Computed values

1. wurtzite indium(III) arsenide (P6_3mc, no. 186), point defect Zn_In: HSE06 transition level above valence band (0/-1) 0.04 eV, transition level below conduction band (0/-1) 0.43 eV [observed: InAs (F-43m): defect level above the valence band 25 meV, or 0.025 eV (for Zn, acceptor); InAs (zincblende, F-43m): defect level above the valence band 0.01 eV (for Zn, shallow acceptor)]
2. NbCoTe2 (P2_1/c, no. 14): r²SCAN+rVV10 elastic constant (C11) 53.3 GPa, elastic constant (C12) 16.6 GPa, elastic constant (C13) 33.7 GPa, elastic constant (C22) 130 GPa, elastic constant (C23) 29.6 GPa, elastic constant (C33) 104 GPa
3. ordered AgIn0.5Ga0.5 (R-3m, no. 166): r²SCAN permittivity at 633 nm (ε1) -23, permittivity at 633 nm (ε2) 14
4. V3Cr5Ag2 (P4mm): r²SCAN formation energy 0.13 eV/atom
5. Al5Cu3 (C2/m, no. 12), under 16 GPa pressure: r²SCAN+D3(BJ) density of states within about 0.2 eV of the Fermi level 0.298 states/eV per atom
6. Sc4SbSe2 (Cmcm, no. 63): r²SCAN permittivity at 633 nm (ε1) -0.41, permittivity at 633 nm (ε2) 12
7. tristrontium tungstate (P2_1/c, no. 14): r²SCAN mean phonon frequency (Sr) 140 cm-1, mean phonon frequency (W) 185 cm-1, mean phonon frequency (O) 400 cm-1
8. F-43m CdTe(110) on R-3m RbNdSe2(10-14): r²SCAN+rVV10 with HSE06 band edges (remark: 4f levels left out) valence offset (film less substrate) 0.33 eV, conduction offset (film less substrate) -0.88 eV
9. In2Cu5Mg (P4/mmm, no. 123): r²SCAN unscreened plasma energy of free electrons 8.03 eV, least unscreened plasma energy over polarisations 7.73 eV, lowest plasmon 12.60 eV, sunlight absorbed by an opaque piece 27 %, daylight through a 10 nm film 26 %, width of hyperbolic range 0.00 eV
10. IrNb (Pmma, no. 51): r²SCAN (remark: doubtful: two programs disagree under PBEsol) refractive index at 589 nm 3.793
11. Ta2CrBa3O9 (C2/m, no. 12): r²SCAN+U shear modulus 80.0 GPa, Young's modulus 202 GPa, Poisson ratio 0.26, density 7.68 g/cm³, hydrostatic bulk modulus 138 GPa, universal anisotropy index 0.22
12. SnK2As2S6 (P-3, no. 147), temp. 300 K: r²SCAN+rVV10 median speed (heat carriers along the worst direction) 1.4 km/s, median lifetime (heat carriers along the worst direction) 7.1 ps
13. FeZrP3O12 (Pna2_1, no. 33): r²SCAN+U volume 14.3 Å³/atom
14. ScGeNbO6 (P42nm): r²SCAN bulk modulus 217 GPa
15. Ba3Ge5 (Cmcm, no. 63): r²SCAN permittivity at 633 nm (ε1) 9.2, permittivity at 633 nm (ε2) 9.2
16. Sr3Pr4O9 (C2/m): HSE06 (remark: 4f levels left out) calculated least direct gap 4.18 eV
17. Sc3GaO6 (Cmc21), at 600 K: r²SCAN cubic forces at classical thermal displacements percent of harmonic 21, four phonon percent of heat carrying phonons scattering 13, tunnelling percent of conductivity 37
18. Rh3Cr (Pm-3m, no. 221): HSE06 (remark: doubtful) calculated band gap 0.00 eV
19. triclinic bismuth niobate, point defect Sr_Bi (6-fold site), 25% Sr doping: HSE06 calculated widest gap near the Fermi level 2.365 eV, calculated gap between filled and empty levels 0.831 eV, net spin moment of the cell 1 μB, largest spin moment on one atom 0.198 μB [observed: undoped BiNbO4 (P-1): band gap 3.36 eV (powder, diffuse reflectance)]
20. BeCd2O3 (Cmc2_1, no. 36): r²SCAN + spin-orbit coupling (remark: The undoped crystal's own electrons and holes change the coefficient by 10 μV/K or more up to 10¹⁸ per cm³ at 900 K, and the second set's often at heavier doping and lower temperature too. Those values hang on the gap, and on giving electrons and holes the same relaxation time. r2SCAN usually makes a gap too narrow. HSE06 gives these bands a gap of 2.15 eV) undoped Seebeck coefficient (a, 900 K) -650 μV/K, undoped Seebeck coefficient (b, 900 K) -517 μV/K, undoped Seebeck coefficient (c, 900 K) -228 μV/K
21. α-Mg3Bi2 (P-3m1), electrons: HSE06 + spin-orbit coupling highest power factor over relaxation time (300 K) 10 ×10¹⁰ W/(m K² s), highest power factor over relaxation time (600 K) 34 ×10¹⁰ W/(m K² s), highest power factor over relaxation time (900 K) 62 ×10¹⁰ W/(m K² s)
22. Sn3Bi2Se6 (R-3m, no. 166): r²SCAN and r²SCAN+rVV10 static dielectric constant 257.0
23. Cu5AgF12 (P-1, no. 2): r²SCAN elastic constant (C11) 98.8 GPa, elastic constant (C12) 73.3 GPa, elastic constant (C13) 67.6 GPa, elastic constant (C22) 97.7 GPa, elastic constant (C23) 61.9 GPa, elastic constant (C33) 98.8 GPa
24. IrRh2Nb3 (P4/mmm, no. 123): r²SCAN colour CIELAB (L*) 82, colour CIELAB (a*) -2, colour CIELAB (b*) -1, colour CIELAB (C*) 2
25. ZnInLaTeSe2 (Pm, no. 6): HSE06 calculated band gap 1.49 eV
26. C7H6FNO (P21/c): r²SCAN+rVV10 energy above hull 235 meV/atom, cohesive energy 5.11 eV/atom, density 1.50 g/cm³
27. film of monoclinic tantalum diarsenide (20-1) on tetragonal Ga2AsP(100) [zincblende (110)]: r²SCAN+rVV10 shortest distance across 2.33 Å, interface dipole 0.966 eV
28. LaPd6Ga4 (P-6m2): r²SCAN interband ε2 (3 eV) 12, interband ε2 (5 eV) 7.2
29. Mo2GeN (P-6m2, no. 187): r²SCAN formation energy -0.15 eV/atom
30. Cd3Na2O4 (C2/m, no. 12): r²SCAN calculated band gap 0.39 eV
31. Tl4Pd2Li3 (P-3m1, no. 164): r²SCAN, quasi-harmonic to first order mean linear thermal expansion at 300 K by r2SCAN 30.7 10⁻⁶/K, mean Grüneisen parameter at 300 K by r2SCAN 2.46, thermal pressure coefficient at 300 K by r2SCAN 5.13 MPa/K
32. TaSr2Li3N4 (Pnnm, no. 58): r²SCAN bulk modulus 93 GPa